Sc2RhGa (space group P4/mmm) by r2SCAN -> perceptual lightness L* 75, a* coordinate in CIELAB color space 1, CIELAB yellow-blue coordinate b* 4, CIELAB chroma C* 4
HfTiRh (space group P4/mmm) by r2SCAN -> Hf 5d PDOS per atom integrated over occupied states 3.1, hafnium 5d band centre (filled states only, Fermi level at zero) -2.08 eV, Ti 3d PDOS per atom integrated over occupied states 2.8, titanium 3d band centre (filled states only, Fermi level at zero) -1.61 eV, Rh 4d PDOS per atom integrated over occupied states 8.3, rhodium 4d band centre (filled states only, Fermi level at zero) -3.32 eV
Ba4Au9Al13 (space group P-6m2) by r2SCAN -> calculated Eg (with SOC) 0.00 eV
Sc5TiCu6 (space group Immm) by r2SCAN -> unscreened plasma energy of the conduction electrons 3.60 eV, smallest principal Drude plasma energy ħω_p 2.96 eV, lowest plasmon energy ħω_pl 13.30 eV, LSPR quality factor −ε′/ε″ (λ = 633 nm) 0.32, solar-weighted absorptance of an optically thick sample 43 %, T_vis of a 10 nm film 47 %
Ti2AsTe6 (space group C2/m) by r2SCAN+rVV10 -> worst-axis resistivity scaling figure of merit ρ0 × λ 93.9 ×10⁻¹⁶ Ω m²
CaPd2Zn2 (space group I4/mmm) by HSE12 -> lowest zone-center optical phonon frequency (negative if imaginary) 75.52 cm⁻¹
Hf4Ni3As8 (space group P-4m2) by r2SCAN -> perceptual lightness L* 79, a* coordinate in CIELAB color space 1, CIELAB yellow-blue coordinate b* 4, CIELAB chroma C* 4
TiV2O4 (space group Fd-3m) by r2SCAN+U -> Ti-projected mean phonon frequency 354 cm⁻¹, V-projected mean phonon frequency 257 cm⁻¹, O-projected mean phonon frequency 431 cm⁻¹
Nb2RhS6 (space group C2/m) by r2SCAN+rVV10 -> Rh-site Vzz 11.2 ×10²¹ V/m², η of the EFG at Rh 0.56, Nb-site Vzz -3.94 ×10²¹ V/m², η of the EFG at Nb 0.75, magnitude of e²qQ/h at the Nb site 30.5 MHz, highest Nb NQR frequency 4.84 MHz
CaIrO3-type Al2O3 (space group Cmcm) by AFQMC on cohesion (against r2SCAN) -> ΔE_coh (AFQMC − DFT) -0.01 eV/atom
NbHTeSe (space group R3m) by r2SCAN+rVV10 shifted to the HSE06 gap -> calculated absorption onset relative to the band gap 0.53 eV, photon energy at which the direct absorption coefficient reaches 10 μm⁻¹ 2.56 eV, direct contribution to the absorption coefficient at 589 nm 0.00 per μm, ideal PCE at 0.5 μm absorber thickness (direct transitions only) 13.4 %
α-terbium metaborate by r2SCAN -> static dielectric constant κ 8.8
MgGa12Al7 (space group R-3) by r2SCAN -> nearest-neighbour bond length d(Ga–Al) 2.59 Å, nearest-neighbour bond length d(Mg–Ga) 2.78 Å
CsLi6TaO6 (space group R-3m) by r2SCAN -> VB1–VB2 splitting 0.12 eV
SrMn3P2 (space group C2/m) by r2SCAN -> N(EF) 0.32 per eV per atom
CsKAg4Te2Se (space group C2/m), temperature: 300, doping: 20 by r2SCAN -> complexity factor (n-type, 10²⁰ carriers/cm³, 300 K) 0.8, peak σS² along the most favorable axis relative to σS² along the least favorable axis at equal n-type doping (300 K) 5.1, complexity factor Nv*K* at a hole doping level of 10²⁰ cm⁻³ and T = 300 K 2.0, peak σS² along the most favourable axis relative to σS² along the least favourable axis at equal p-type doping (300 K) 42.1
La3BiPN (space group P2_1/m) by r2SCAN+rVV10 -> 450 nm reflectance 34 %, 550 nm reflectance 35 %, 633 nm reflectance 35 %, 650 nm reflectance 35 %
MgTeO4 (space group Cmmm) by r2SCAN -> √⟨u_a²⟩ of O at 298 K 0.072 Å, rms displacement u_rms of O along [010] at T = 298 K 0.086 Å, rms displacement of O along c at 298 K 0.064 Å
Ta5Pt3 (space group Cmmm) by r2SCAN -> average Bader charge of Ta 0.88 e, average Bader charge of Pt -1.47 e
Sr2LaSbO6 (space group P21/c) by the RPA on formation and cohesion (on r2SCAN's orbitals) -> E_f (RPA) -2.85 eV/atom
Zr3TiO8 (space group I-42m), neutral Ti-on-Zr antisite (8-fold site), 24-atom cell by PBEsol+DMFT -> largest paramagnetic-state d-shell local moment at long times 0.017 Bohr magnetons, largest instantaneous d-electron local moment 1.180 Bohr magnetons
CH/SiH vdW heterojunction by HSE06 with r2SCAN's spin-orbit shift -> calculated band gap of the bottom layer 2.91 eV, calculated band gap of the top layer 4.32 eV
Na2ZnSi3O8 (space group P2_1) by r2SCAN -> mean atomic volume 12.6 Å^3/atom [measured: volume = 12.84 Å³/atom (diffraction)]
a-(ZrO2)0.67(TiO2)0.21(HfO2)0.12 by r2SCAN (remark: a learned potential made the glass) -> εs 23.623
cubic Laves phase ZrNi2, neutral Zr monovacancy (V_Zr), Zr-rich by r2SCAN -> formation energy without structural relaxation 2.30 eV, variation of the total magnetic moment 0.0 Bohr magnetons
Ge3Sb2Se2Te4 (space group Cm), neutral Te monovacancy (V_Te) (site 2 of 4), 33-atom cell by rVV10 (remark: doubtful: it relaxed to a cell whose proportions differ from the given one's by over 8%) -> average DOS within approximately ±0.4 eV of the Fermi level 0.302 states/eV per atom
YAuZn2Ga (space group I-4m2) by HSE06 -> E_f -0.48 eV/atom
half-Heusler ZrNiGe (space group F-43m), electrons by HSE06+SOC -> thermopower S with 1e+18 carriers/cm³ at 900 K -279 uV/K, thermopower S with 1e+19 carriers/cm³ at 900 K -466 uV/K, thermopower S with 1e+20 carriers/cm³ at 900 K -293 uV/K, thermopower S with 1e+21 carriers/cm³ at 900 K -118 uV/K
Hf5Ga2C3 (space group R-3m), at 4 GPa by TASK -> calculated E_gap 0.00 eV
Al4SiO8 (space group C2/m), N on O's site, site 4i at 0.36 0 0.54 by r2SCAN with HSE06 band edges -> number of unpaired electrons in the +2 charge state 1, number of unpaired electrons in the +1 charge state 0.00, number of unpaired electrons in the 0 charge state 1, number of unpaired electrons in the -1 charge state 0.00
Y5Pt2O12 (space group C2/m) by r2SCAN -> plasma frequency ωp 0.80 eV, root mean square (RMS) electron velocity on the Fermi surface 1.07 ×10⁵ m/s, resistivity–mean free path product (ρλ) 86.4 ×10⁻¹⁶ Ω m², smallest intraband plasma frequency 0.35 eV, ωp,max 1.08 eV, figure of merit ρλ along the optimal transport axis 52.4 ×10⁻¹⁶ Ω m²
SrIn2P2 (space group P2_1/m) by r2SCAN+rVV10 -> electron effective mass along b 0.13 m₀, electron effective mass perpendicular to the bc plane 0.39 m₀, me*[001] 3.7 m₀